First-principles data

Calculations on Be8GeSi2As2Se7 in Pmm2 with r2SCAN meta-GGA yield a bulk elastic modulus of 80 GPa.
Calculations on ordered Pt4CoZn0.5Hg0.5 in I4/mmm with MACE-MPA-0 (machine-learned potential) yield a bulk elastic modulus of 214 GPa.
With r2SCAN+rVV10, we obtain for Ga4Te3 in Pnnm a bulk elastic modulus of 35 GPa.
Calculations on TlGaCl2F4 in C2/m with PET-MAD-S 1.6 (machine-learned potential) yield a bulk elastic modulus of 35 GPa.
With r2SCAN meta-GGA, we obtain for BaFe2As2 in I4/mmm a bulk elastic modulus of 60 GPa. When BaFe2As2 (I4/mmm) is measured, the bulk modulus is 65.7 GPa (tetragonal ThCr2Si2-type, 300 K, high-pressure synchrotron powder XRD).
With DFT (PBEsol), we obtain for BaB2SiO6 in R-3 a bulk elastic modulus of 129 GPa.
With r2SCAN+rVV10, we obtain for Ca2La2Sb2N in I4/mmm a bulk elastic modulus of 64 GPa.
With PET-OMat-S (machine-learned potential), we obtain for InGaAlAs3 in P63mc a bulk elastic modulus of 57 GPa.
With r2SCAN meta-GGA, we obtain for V4CrFe in C2/m a bulk elastic modulus of 138 GPa.
Calculations on Zn7HgSe7Te in P3m1 with PET-OMat-S (machine-learned potential) yield a bulk elastic modulus of 51 GPa.
Calculations on LaAu2Zn2 in I4/mmm with r2SCAN meta-GGA yield a bulk elastic modulus of 93 GPa.
Calculations on Ti2MnCo5B2 in P4/mbm with r2SCAN meta-GGA yield a bulk elastic modulus of 211 GPa.